Computed values

We ran r2SCAN on Al3Ga [Pmmm] and found that its energy above hull is 53 meV/atom, its cohesive energy is 3.35 eV/atom, its states at Fermi level is 0.38 per eV per atom, its unenhanced Sommerfeld coefficient is 3.52 mJ/(mol K²) and its density is 3.87 g/cm³.

When Ga3SmK3B12S12I [P6_322] is calculated with r2SCAN, the vibrational entropy (50 K) is 112 J/(mol K), the vibrational entropy (100 K) is 262 J/(mol K), the vibrational entropy (200 K) is 522 J/(mol K), the vibrational entropy (298 K) is 726 J/(mol K), the vibrational entropy (600 K) is 1181 J/(mol K) and the vibrational entropy (1000 K) is 1562 J/(mol K).

When Ga2CoFeV2Mo2 [P-4m2] (on the lattice of Mo2Mn2FeCoGa2) is calculated with PBEsol+DMFT, the electronic heat capacity coefficient γ is 48.072 mJ/(mol K²).

When rhombohedral double perovskite BiBa2SbO6 is calculated with r2SCAN, the isochoric heat capacity (50 K) is 64 J/(mol K), the isochoric heat capacity (100 K) is 122 J/(mol K), the isochoric heat capacity (200 K) is 184 J/(mol K), the isochoric heat capacity (298 K) is 212 J/(mol K), the isochoric heat capacity (600 K) is 238 J/(mol K) and the isochoric heat capacity (1000 K) is 245 J/(mol K).

We ran r2SCAN on ZrTi2PdN [P4/mmm] and found that its energy above hull is 75 meV/atom, its cohesive energy is 5.86 eV/atom, its states at Fermi level is 0.60 per eV per atom, its unenhanced Sommerfeld coefficient is 7.05 mJ/(mol K²) and its density is 6.84 g/cm³.

When CuSn with 5/10 substitution of Cu atoms by Zn and 4/10 substitution of Sn atoms by In is calculated with r2SCAN, the volume change on forming from the elements is -0.634 %, the heat of formation is -0.0313 eV/atom and the energy above competing phases is 0.029 eV/atom.

We ran r²SCAN+rVV10 on amorphous Ge30Si28Se42 (remark: a learned potential made the glass) and found that its vibrational entropy at 300 K is 4.02 k_B per atom and its zero-point energy is 37.5 meV/atom.

We ran r2SCAN on Ga4AgCu3Ca2 [P-4m2] and found that its energy above hull is 46 meV/atom, its cohesive energy is 3.33 eV/atom, its states at Fermi level is 0.45 per eV per atom, its unenhanced Sommerfeld coefficient is 10.6 mJ/(mol K²) and its density is 6.05 g/cm³.

We ran ab initio molecular dynamics (r²SCAN+rVV10, at a learned potential's melting point) on La8GeAs5 [I-4] and found that its heat of fusion by ab initio dynamics is 396 kJ/mol, its change of volume on melting is 7.9 %, its volume of the crystal at the calculated melting point, by ab initio dynamics is 30.27 Å³ per atom, its density of the melt at the calculated melting point, by ab initio dynamics is 5.66 g/cm³, its mean diffusion coefficient of the melt's atoms at the calculated melting point, by ab initio dynamics is 1.4 10⁻⁵ cm²/s and its density of states at the Fermi level of the melt at the calculated melting point, by ab initio dynamics is 0.78 per eV and atom.

When Ag3Sn with 4/18 substitution of Ag atoms by Au and 1/6 substitution of Sn atoms by Ga is calculated with r2SCAN, the volume change on forming from the elements is -5.18 %, the heat of formation is -0.0396 eV/atom and the energy above competing phases is 0.038 eV/atom.

Experiment gives Pt3Li2B (P4332) a Sommerfeld coefficient of 9.6 mJ/(mol K²) (normal state in field above Hc2). When Pt3Li2B [P4_332] is calculated with r2SCAN, the energy above hull is 0.0 meV/atom, the cohesive energy is 5.00 eV/atom, the states at Fermi level is 0.30 per eV per atom, the unenhanced Sommerfeld coefficient is 4.20 mJ/(mol K²), the density is 12.95 g/cm³ and the formation energy with spin-orbit coupling is -0.576 eV/atom.

We ran PBEsol+DMFT on GaAl2Ni9 [P4/mmm] and found that its electronic heat capacity coefficient γ is 63.11 mJ/(mol K²).

When Au2Bi is calculated with r2SCAN, the volume change on forming from the elements is -10.15 %, the heat of formation is 5.16 kJ/mol, the energy above competing phases is 5.16 kJ/mol, the Young's modulus is 64.000 GPa, the bulk modulus is 110.7 GPa and the shear modulus is 22.8 GPa.

Experimentally, GaCuS2 (I-42d) has a linear thermal expansion coefficient of 8 10⁻⁶/K (chalcopyrite, 295 K, X-ray diffraction) and a heat capacity of 89.2 J/(mol K) (single crystal). When chalcopyrite GaCuS2 is calculated with r2SCAN, the mean linear thermal expansion coefficient at 300 K is 8.720 10⁻⁶/K, the mean Grüneisen parameter at 300 K is 1.130, the heat capacity at constant pressure at 300 K is 90.36 J/(mol K) and the entropy at 298.15 K is 117.56 J/(mol K).

When Mg2Tm [P6_3/mmc] is calculated with r2SCAN, the energy above hull is 0.0 meV/atom, the states at Fermi level is 0.81 per eV per atom, the unenhanced Sommerfeld coefficient is 5.73 mJ/(mol K²) and the density is 4.79 g/cm³.

When VPb2O4 [I4/mmm] is calculated with PBEsol+DMFT, the electronic heat capacity coefficient γ is 36.092 mJ/(mol K²).

When Rh6Ti2B [Fm-3m] is calculated with PBEsol+DMFT, the electronic heat capacity coefficient γ is 15.075 mJ/(mol K²).

We ran r2SCAN on Ga4CuPd3Ba2 [P-4m2] and found that its energy above hull is 59 meV/atom, its cohesive energy is 3.74 eV/atom, its states at Fermi level is 0.50 per eV per atom, its unenhanced Sommerfeld coefficient is 11.7 mJ/(mol K²) and its density is 7.36 g/cm³.

We ran r²SCAN+rVV10 on SnGa2Sb [I-42d] and found that its energy above hull is 100 meV/atom, its cohesive energy is 3.08 eV/atom, its states at Fermi level is 0.52 per eV per atom, its unenhanced Sommerfeld coefficient is 4.88 mJ/(mol K²), its density is 5.52 g/cm³ and its formation energy with spin-orbit coupling is -0.009 eV/atom.

We ran r2SCAN on Sm3Pt7Sb4 [C2/m] (remark: 4f levels left out) and found that its energy above hull is 29 meV/atom, its states at Fermi level is 0.44 per eV per atom, its unenhanced Sommerfeld coefficient is 14.4 mJ/(mol K²), its density is 13.27 g/cm³ and its formation energy with spin-orbit coupling is -0.943 eV/atom.

When Y4Ni4Ga [C2/m] is calculated with r2SCAN, the energy above hull is 13 meV/atom, the cohesive energy is 4.68 eV/atom, the states at Fermi level is 0.72 per eV per atom, the unenhanced Sommerfeld coefficient is 15.21 mJ/(mol K²) and the density is 6.34 g/cm³.

When Hg2BaLiF8 [P-1] is calculated with r2SCAN, the energy above hull is 83 meV/atom, the cohesive energy is 3.30 eV/atom, the states at Fermi level is 0.37 per eV per atom, the unenhanced Sommerfeld coefficient is 10.4 mJ/(mol K²), the density is 6.20 g/cm³ and the formation energy with spin-orbit coupling is -2.331 eV/atom.

We ran r2SCAN on MnPdAl2 [P4/mmm] and found that its energy above hull is 52 meV/atom, its cohesive energy is 4.20 eV/atom, its states at Fermi level is 0.41 per eV per atom, its unenhanced Sommerfeld coefficient is 3.84 mJ/(mol K²) and its density is 6.32 g/cm³.

We ran PBEsol+DMFT on the (010) surface of Mn2Fe3Al3 [Immm] (5.9 Å film) and found that its electronic heat capacity coefficient γ is 89.36 mJ/(mol K²).

We ran r²SCAN+rVV10, harmonic, at constant volume on Zr4Pt2N [Fd-3m] and found that its harmonic heat capacity at 298 K by r2SCAN is 159.6 J/(mol K).

When PdCo2Se4 [C2/m] is calculated with PBEsol+DMFT, the electronic heat capacity coefficient γ is 13.321 mJ/(mol K²).

We ran PBEsol+DMFT on FeAlGe [Pnma] and found that its electronic heat capacity coefficient γ is 33.12 mJ/(mol K²).

When Y4CuAl3 [P4/mmm] is calculated with r2SCAN, the energy above hull is 52 meV/atom, the cohesive energy is 4.27 eV/atom, the states at Fermi level is 0.58 per eV per atom, the unenhanced Sommerfeld coefficient is 11.04 mJ/(mol K²) and the density is 4.55 g/cm³.

We ran r2SCAN on NiRhMo2 [Pmmm] and found that its lowest optical phonon at the zone centre (negative if imaginary) is 129.6 cm⁻¹, its mean linear thermal expansion coefficient at 300 K is 7.716 10⁻⁶/K, its mean Grüneisen parameter at 300 K is 2.177, its heat capacity at constant pressure at 300 K is 97.32 J/(mol K) and its entropy at 298.15 K is 125.12 J/(mol K).

When Ag2Au3Sb [Cmmm] is calculated with r2SCAN, the energy above hull is 87 meV/atom, the cohesive energy is 3.08 eV/atom, the states at Fermi level is 0.27 per eV per atom, the unenhanced Sommerfeld coefficient is 3.78 mJ/(mol K²), the density is 13.73 g/cm³ and the formation energy with spin-orbit coupling is 0.027 eV/atom.

We ran r2SCAN on AlGa2Pd2Ba [Cmcm] and found that its energy above hull is 39 meV/atom, its cohesive energy is 3.97 eV/atom, its states at Fermi level is 0.42 per eV per atom, its unenhanced Sommerfeld coefficient is 6.00 mJ/(mol K²) and its density is 7.14 g/cm³.

We ran r2SCAN on Hf3Cu2In3 [P-62m] and found that its energy above hull is 35 meV/atom, its cohesive energy is 4.50 eV/atom, its states at Fermi level is 0.59 per eV per atom, its unenhanced Sommerfeld coefficient is 11.04 mJ/(mol K²), its density is 10.96 g/cm³ and its formation energy with spin-orbit coupling is -0.240 eV/atom.